{"compound": "KMgF3(100) deposited on cubic C(100)", "method": "r2SCAN+rVV10", "closest atomic contact across the interface [Å]": 2.37}
{"compound": "Hf3Zr3AlBi2", "space_group": "#189", "system": "neutral Al on the Bi site, supercell size: 27 atoms", "method": "r²SCAN", "average outward displacement of the defect's nearest neighbors [Å]": -0.081, "largest displacement magnitude among host-lattice atoms [Å]": 0.092}
{"compound": "Cr2Gd4NiO12Ti", "space_group": "P-1, triclinic", "method": "PBEsol", "net spin moment [μ_B/atom]": 1.20}
{"compound": "PbVO3Cl", "space_group": "Pnma", "method": "rVV10", "calculated smallest direct gap [eV]": 2.11, "experimental value": "band gap = 2.25 eV (powder, diffuse reflectance)"}
{"compound": "In2La2O2SSe3", "space_group": "Pmc2_1, orthorhombic", "method": "HSE06", "V/N [Å³ per atom]": 21.4}
{"compound": "InMoO4", "space_group": "Cmmm, orthorhombic", "method": "r2SCAN+U", "net spin moment [μ_B/atom]": 0.17}
{"compound": "Na2TiOS2", "space_group": "P21/c", "system": "at 300 K", "method": "r²SCAN", "cubic anharmonicity of the forces at classical thermal amplitudes as a percentage of the harmonic term": 18, "4ph percentage of the scattering rate of heat-carrying modes": 18, "percentage of κ_lat carried by phonon coherences": 13}
{"compound": "Co2ZrSiGe", "space_group": "Cmmm", "system": "1 + 1 superlattice", "method": "AM05", "remark": "doubtful: it includes the strain energy of another functional's geometry", "E_f [eV per atom]": -0.74}
{"compound": "a-SiBOxNy (Si:B = 73:27, O:N = 27:73)", "method": "r2SCAN+rVV10", "remark": "a learned potential made the glass", "optical relative permittivity ε_opt": 3.46, "static dielectric constant κ": 6.64}
{"compound": "AgAuBa4O6", "space_group": "Cmcm, orthorhombic", "system": "under 15 GPa pressure", "method": "r²SCAN", "lattice parameter along the a axis [Å]": 13.00, "length of lattice vector b [Å]": 5.486, "lattice parameter c [Å]": 10.69, "mass per unit volume [g/cm³]": 8.278, "mean nearest-neighbour distance [Å]": 2.194, "minimum first-shell distance around O [Å]": 1.982, "experimental value": "AgAuBa4O6 (Cmcm): a = 13.275, b = 5.782, c = 11.396 Å (diffraction, on the paper's own axes)"}
{"compound": "Ca3N8O6P6", "space_group": "P-3, trigonal", "system": "p-type carriers", "method": "HSE06+SOC", "thermoelectric power at 600 K and a carrier density of 1e+18 cm⁻³ [μV/K]": 675, "thermoelectric power at 600 K and a carrier density of 1e+19 cm⁻³ [μV/K]": 476, "thermoelectric power at 600 K and a carrier density of 1e+20 cm⁻³ [μV/K]": 279, "thermoelectric power at 600 K and a carrier density of 1e+21 cm⁻³ [μV/K]": 93}
{"compound": "La4GeTeS2", "space_group": "P2/m", "method": "HSE06", "calculated bandgap energy [eV]": 0.00}
{"compound": "Mg4Cu", "space_group": "C2/m", "method": "r²SCAN", "mass per unit volume [g/cm³]": 2.65, "E_compound − E_competing phases [meV per atom]": 54, "cohesive energy [eV per atom]": 2.15, "electronic DOS g(E_F) [per eV per atom]": 0.34}
{"compound": "Br4Ge", "space_group": "I-42m, tetragonal", "system": "under 3 GPa pressure", "method": "HSE06+D3", "volumetric change [%]": -25.67}
{"compound": "BiOSbSr4", "space_group": "Cmcm, orthorhombic", "method": "r2SCAN+rVV10", "elastic stiffness constant C11 [GPa]": 94.2, "elastic stiffness constant C12 [GPa]": 24.1, "elastic stiffness constant C13 [GPa]": 21.7, "elastic stiffness constant C22 [GPa]": 73.0, "elastic stiffness constant C23 [GPa]": 23.2, "elastic stiffness constant C33 [GPa]": 94.0}
{"compound": "NbSe2I2", "space_group": "C2/m", "method": "r2SCAN+rVV10", "electron mass 6° off the a-axis [m0]": 0.74, "electron effective mass along the b axis [m0]": 1.9, "electron effective mass in a direction tilted 6 degrees from the perpendicular to the ab plane [m0]": 5.4}
{"compound": "α-Al2O3", "space_group": "R-3c, rhombohedral", "system": "Mg(Al)", "method": "r²SCAN", "transition level ε(0/-) measured from the VBM [eV]": 0.21, "experimental value": "Al2O3 (sapphire, R-3c): defect level above the valence band = 0.7 eV (single crystal, for Mg, 220 to 300 K, acceptor, thermal energy to free trapped hole, compensated crystals after UV excitation, thermal recombination kinetics)"}
{"compound": "MgNiP", "space_group": "P4/nmm, tetragonal", "method": "r²SCAN", "remark": "without LO-TO splitting", "maximum zone-center phonon frequency (no LO-TO splitting) [1/cm]": 356}
{"compound": "YFe", "space_group": "Cmcm", "method": "r²SCAN", "bulk modulus B [GPa]": 62}
{"compound": "Ca2Ge3InPd4", "space_group": "P-4m2, tetragonal", "method": "r²SCAN", "Ge 4s orbital occupancy per atom": 1.5, "centre of gravity of the occupied Ge 4s states with respect to the Fermi energy [eV]": -8.85, "Ge 4p orbital occupancy per atom": 3.1, "centre of gravity of the occupied Ge 4p states with respect to the Fermi energy [eV]": -3.17}
{"compound": "C26H20N4O18Tb2", "space_group": "P-1", "method": "r2SCAN+rVV10", "modulus of rigidity (G) [GPa]": 8.5, "Young's modulus (Y) [GPa]": 22.7, "Poisson coefficient": 0.34, "mass per unit volume [g/cm³]": 2.38, "bulk modulus B [GPa]": 21.7, "universal anisotropy index (5G_V/G_R + K_V/K_R − 6)": 5.2}
{"compound": "Br4CoKNa", "space_group": "P2_1/m, monoclinic", "method": "r2SCAN+U+rVV10", "average Bader charge of K [e]": 0.86, "average Bader charge of Na [e]": 0.89, "average Bader charge of Co [e]": 1.06, "average Bader charge of Br [e]": -0.70}
{"compound": "BiInO6Ta", "space_group": "P4_2nm, tetragonal", "method": "r²SCAN", "remark": "has imaginary modes; without LO-TO splitting", "maximum zone-center phonon frequency (no LO-TO splitting) [1/cm]": 782}
{"compound": "Co3Ru", "space_group": "I4/mmm", "method": "r²SCAN", "CIELAB lightness L*": 83, "CIELAB red-green coordinate a*": -1, "color parameter b*": 4, "chroma C*": 4}
{"compound": "AsGdO3", "space_group": "P2_1/c, monoclinic", "method": "r²SCAN", "E_above_hull [meV per atom]": 43, "cohesive energy [eV per atom]": 5.63, "mass per unit volume [g/cm³]": 7.17}
{"compound": "Ti3AlC(100) deposited on ZnSe(110)", "method": "r2SCAN+rVV10", "remark": "this method failed a lab check: work of separation", "work of separation [J/m2]": 1.65}
{"compound": "brannerite-type MgO6V2", "space_group": "C2/m, monoclinic", "method": "LAK", "lattice parameter along the a axis [Å]": 9.440, "length of lattice vector b [Å]": 3.423, "lattice parameter c [Å]": 6.895, "beta [deg]": 110.66, "experimental value": "a = 9.296, b = 3.5, c = 6.741 Å (monoclinic brannerite-type, powder XRD, on the paper's own axes)"}
{"compound": "LiMg2RuH7", "space_group": "P63/mmc", "system": "Ru on Mg's site", "method": "r2SCAN with HSE06 band edges", "remark": "further charges may be stable", "transition level ε(+/0) measured from the VBM [eV]": 1.98, "transition level ε(+/0) measured down from the CBM [eV]": 2.57, "transition level ε(0/-) measured from the VBM [eV]": 3.22, "transition level ε(0/-) measured down from the CBM [eV]": 1.32, "transition level ε(-/2-) measured from the VBM [eV]": 3.48, "transition level ε(-/2-) measured down from the CBM [eV]": 1.06}
{"compound": "O8RhSrV2", "space_group": "P-3m1, trigonal", "method": "r²SCAN", "real part of the dielectric function at 633 nm": 4.6, "imaginary permittivity ε″ at 633 nm": 0.89}
{"compound": "Ag3SbBr2F6", "space_group": "C2/m", "system": "Br 3d core level, reference: BiOBr, in space group 129", "method": "r²SCAN", "core-electron binding energy (CEBE) measured from the VB top [eV]": 67.97, "core-level ΔE_b [eV]": 1.67, "initial-state term of the binding energy shift ΔE_B [eV]": 1.19, "final-state contribution to the core-level shift [eV]": 0.49}
{"compound": "As2Cs2PtS6", "space_group": "P-3, trigonal", "method": "r2SCAN+rVV10", "E_above_hull [meV per atom]": 17, "cohesive energy [eV per atom]": 3.63, "mass per unit volume [g/cm³]": 4.61, "formation energy per atom including spin-orbit coupling [eV per atom]": -0.703}
{"compound": "orthorhombic O3SnSr", "space_group": "Pnma, orthorhombic", "method": "r2SCAN+rVV10", "net spin moment [μ_B/atom]": 0.00}